Computed values

Formula & Symmetry & Functional & Result & measured \\
\hline
ThIBr & P6$_3$/mmc & r²SCAN+rVV10 & density 7.30 g/cm³; E$_{hull}$ (compound itself excluded from the hull) 16 meV/atom; cohesive energy per atom 4.53 eV/atom; total DOS at the Fermi energy 0.31 per eV per atom & - \\
GdNi2Si & Cmcm & r²SCAN & density 7.92 g/cm³; E$_{hull}$ (compound itself excluded from the hull) 3 meV/atom; cohesive energy per atom 5.16 eV/atom; total DOS at the Fermi energy 0.67 per eV per atom & - \\
SrCd$_2$P$_2$ & P$\bar{3}$m1 & GGA-PBEsol & density 5.363 g/cm³; average nearest-neighbor distance 2.712 angstrom; unit-cell edge length a 4.314 angstrom; cell parameter along the c axis 7.191 angstrom; mean distance between the cadmium site and the 4 closest atoms 2.653 angstrom & a = 4.338 Å (powder, Guinier X-ray diffraction) \\
gallium(I) chloride & Fm$\bar{3}$m & r²SCAN+U+rVV10 & density 3.27 g/cm³ & - \\
PbBe(OH)$_4$ & P2$_1$ & r²SCAN+rVV10 & density 5.27 g/cm³; E$_{hull}$ (compound itself excluded from the hull) 32 meV/atom; cohesive energy per atom 4.25 eV/atom & - \\
NiMn$_4$Fe$_3$O$_8$ & R$\bar{3}$m & r²SCAN & density 5.87 g/cm³; cohesive energy per atom 4.91 eV/atom & - \\
Ca$_2$ScIrO$_6$ & C2/m & r²SCAN & density 5.73 g/cm³; E$_{hull}$ (compound itself excluded from the hull) 21 meV/atom; cohesive energy per atom 5.85 eV/atom; total DOS at the Fermi energy 0.28 per eV per atom & - \\
umangite (Cu$_3$Se$_2$) & - & r²SCAN & density 6.68 g/cm³; E$_{hull}$ (compound itself excluded from the hull) -38 meV/atom; cohesive energy per atom 3.54 eV/atom; total DOS at the Fermi energy 0.77 per eV per atom & density 6.604 g/cm³ (umangite, tetragonal, 298 K, natural mineral) \\
Al$_2$GeSe$_3$Br$_2$ & P$\bar{3}$m1 & r²SCAN+D4 & density 4.05 g/cm³; E$_{hull}$ (compound itself excluded from the hull) 10 meV/atom; total DOS at the Fermi energy 0.04 per eV per atom & - \\
BaNi$_2$Ge$_2$ & I4/mmm & r²SCAN & density 6.54 g/cm³; E$_{hull}$ (compound itself excluded from the hull) 32 meV/atom; cohesive energy per atom 4.31 eV/atom; total DOS at the Fermi energy 0.52 per eV per atom & - \\
CaSiB & P6$_3$/mmc & r²SCAN & density 2.75 g/cm³; cohesive energy per atom 4.74 eV/atom; total DOS at the Fermi energy 0.299 per eV per atom & - \\
Ti2Ta & I4/mmm & GGA-PBE & density 8.72 g/cm³; E$_{hull}$ (compound itself excluded from the hull) 94 meV/atom; cohesive energy per atom 6.14 eV/atom; total DOS at the Fermi energy 2.13 per eV per atom & - \\
Li4NiFe3O8 & C2 & r²SCAN & density 4.54 g/cm³; cohesive energy per atom 4.78 eV/atom & - \\
Ag$_2$BiTeI$_3$ & Cm & r²SCAN+D4 & density 5.99 g/cm³ & - \\
RhBC$_4$N$_4$ & I$\bar{4}$m2 & r²SCAN & density 2.04 g/cm³; E$_{hull}$ (compound itself excluded from the hull) 391 meV/atom; cohesive energy per atom 6.01 eV/atom & - \\
EuHF & Pnma & r²SCAN & density 6.44 g/cm³; E$_{hull}$ (compound itself excluded from the hull) 22 meV/atom; cohesive energy per atom 4.16 eV/atom & - \\